First-principles data

cubic HfMo2 (Fd-3m) by HSE06 hybrid DFT -> DOS within ~0.4 eV of E_F 0.417 states/eV per atom
triclinic KNa2MnBr6 (P1) by r²SCAN+U+rVV10 -> E_above_hull 95 meV per atom, density ρ 3.43 g/cm³
Ga2Se2S (Cc), at 600 K by r2SCAN meta-GGA -> frequency below which phonons contribute 50% of κ_L 29 cm^-1, frequency below which phonons contribute 90% of κ_L 92 cm^-1
monoclinic Na2VOF4 (C2/c) by r²SCAN+U -> m_e* at 6° from the ab-plane normal 36 m_e
tetragonal Sc4RuGa3 (P4/mmm) by r2SCAN meta-GGA -> elastic stiffness C11 160 GPa, elastic stiffness C12 68.6 GPa, elastic stiffness C13 75.9 GPa, elastic stiffness C33 122 GPa, elastic stiffness C44 75.2 GPa, elastic stiffness C66 75.1 GPa
monoclinic LuVO4 (001) surface (P2/c), film thickness 7.6 Å by HSE06 hybrid DFT -> theoretical min. direct gap 3.998 eV [experimental value: bulk LuVO4 (I41/amd): band gap 3.79 eV (normal-incidence reflectance maximum)]
cubic Hf3N4 (I-43d) by r2SCAN meta-GGA -> volume 10.8 Å³ per atom [experimental value: volume 10.75 Å³/atom (diffraction)]
YAt3 (C2/m) by r²SCAN+rVV10 -> enthalpy of formation -1.33 eV/atom
trigonal YMgPt2Zn2 (P-3m1) by r2SCAN meta-GGA -> yttrium 4d density of states at the Fermi energy per eV per yttrium atom 0.54, platinum 5d density of states at the Fermi energy per eV per platinum atom 0.15, zinc 3d density of states at the Fermi energy per eV per zinc atom 0.007
cubic Ba2GaRuO6 (Fm-3m) by r²SCAN shifted to the HSE06 gap -> refractive index in the long-wavelength limit 2.42, optical dielectric constant 5.84, optical constant n at 589 nm 2.63, direct absorption edge (α = 1 μm⁻¹) 2.75 eV, theoretical onset energy in excess of the band gap E_g 0.51 eV, direct absorption edge (α = 10 μm⁻¹) 2.83 eV
Y0.5Bi0.5ScO3/KNbO3 on GdScO3(001) by a dielectric-dependent hybrid + SOC (remark: this method failed a lab check: barrier for electrons) -> band offset CBM(KNbO3) − CBM(Y0.5Bi0.5ScO3) -2.10 eV
tetragonal La9Ru4In5 (110) surface (I4/mmm), LaIn3 termination above 4 La by r2SCAN meta-GGA -> electron work function 3.63 eV
orthorhombic RbCdAuS2 (Pcca), evaluated at temperature T = 300 K by r²SCAN+rVV10 -> median mean free path of heat-carrying phonons 6.8 nm, median group velocity of heat-carrying phonons 1.2 km/s, median relaxation time τ of the heat carriers 5.8 ps
cubic CrPTe (P2_13) by r2SCAN meta-GGA -> Bader volume averaged over Cr sites 11.6 Å^3, Bader volume averaged over P sites 21.8 Å^3, Bader volume averaged over Te sites 27.6 Å^3
orthorhombic Ca3InP3 (Pnma) by r2SCAN meta-GGA -> electron m* (∥ b) 0.16 m_e, a-axis electron effective mass 0.65 m_e, electron effective mass along c 1.9 m_e
monoclinic CdSnSbP (Cc), point defect H_i, growth conditions most conducive to defect formation by r²SCAN+rVV10 with HSE06 band edges -> defect formation energy with E_F halfway between the VBM and CBM 1.23 eV
herderite (CaBe(PO4)F) by r2SCAN meta-GGA -> electron occupation of the 3p subshell per phosphorus atom 1.1, barycentre of the filled part of the P 3p band referenced to the valence band edge E_v -4.93 eV, electron occupation of the 2p subshell per oxygen atom 5.1, barycentre of the filled part of the O 2p band referenced to the valence band edge E_v -2.53 eV, electron occupation of the 2p subshell per fluorine atom 5.7, barycentre of the filled part of the F 2p band referenced to the valence band edge E_v -3.27 eV
tetragonal K2SrV4O12 (P4/nbm), evaluated at temperature T = 300 K by r2SCAN meta-GGA -> frequency at 50% cumulative lattice thermal conductivity for 100 nm grains 59 cm^-1, frequency at 90% cumulative lattice thermal conductivity for 100 nm grains 319 cm^-1
Mg2Mn(CN2)3 (P63/mcm) by HSE06 hybrid DFT -> theoretical min. direct gap 4.38 eV
triclinic C15H14Br2N2O3 (P-1) by r²SCAN+rVV10 -> E_above_hull 307 meV per atom, cohesive energy of the solid 4.87 eV/atom, density ρ 1.88 g/cm³
rhombohedral BaNiMo2O8 (R-3) by r²SCAN+U -> Curie point temperature 4.5 K, magnetic transition temperature (MFA) 9.5 K, θ_CW 9.5 K, width of the magnon spectrum 3.7 meV
monoclinic Cu2SiS3 (Cc), point defect Cu_i by HSE06 hybrid DFT -> E(+/-) - E_VBM 1.76 eV, E_CBM - E(+/-) 0.69 eV
orthorhombic K2CuSb (Cmcm) by r²SCAN + SOC -> spin splitting ΔE_VB 0.00 meV, linear-in-k valence-band spin-splitting parameter 0.00 eV Å, magnitude of the conduction-band spin splitting 0.00 meV, conduction-band spin-splitting coefficient α 0.00 eV Å
rhombohedral Cu3AuS2 (R-3m) by r2SCAN meta-GGA -> density-of-states mass of conduction electrons 0.48 m_e, conduction band effective density of states N_c at 300 K 8.3e+18 per cm³, energy distance from the lowest conduction band to the next 0.00 eV, hole effective mass m_h* 1.6 m_e, hole density-of-states effective mass 3.2 m_e, N_V (300 K) 1.4e+20 per cm³
cubic NbIrGe (F-43m), in the NbIrSn lattice by HSE06 hybrid DFT -> theoretical band gap E_g 1.37 eV
cubic Ca6Mg2C (Fm-3m) by DFT (PBEsol) -> volume 31.2 Å³ per atom
orthorhombic Bi2O2S (Pnnm), wavelength: 193 by HSE06 with independent particles -> linear absorption coefficient at a wavelength of 193 nm from HSE06 hybrid-functional bands 132.27 per μm, ε_∞ (HSE06-IPA) 8.15
Pd5B2 on SiGe(110) by r²SCAN with HSE06 band edges (remark: this method failed its lab check) -> Φ_Bn 0.74 eV, Φ_Bp 0.29 eV
monoclinic CoCu2Al8 (C2/m) by r2SCAN meta-GGA -> worst-axis ρ_0λ 23.9 ×10⁻¹⁶ Ω m²
monoclinic K3MoCl6 (P2_1/c) by r²SCAN+U+rVV10 shifted to the HSE06 gap -> direct absorption edge (α = 1 μm⁻¹) 4.05 eV, theoretical onset energy in excess of the band gap E_g 0.32 eV, direct absorption edge (α = 10 μm⁻¹) 5.03 eV, optical absorption coefficient for vertical transitions at a wavelength of 589 nm 0.00 per μm, ideal solar cell efficiency for a 0.5 μm thick absorber with direct absorption only 0.0 %
monoclinic Sr2Lu2Cu2Se3S3 (Cm), +1.5% [010] uniaxial strain by r2SCAN meta-GGA -> static dielectric constant κ 15.0
C15 PrMg2 (111) with a cubic AcH2 (111) overlayer by r²SCAN+rVV10 -> separation work 1.12 J/m², minimum interfacial distance 2.18 Å, Φ(AcH2) − Φ(PrMg2) -0.84 eV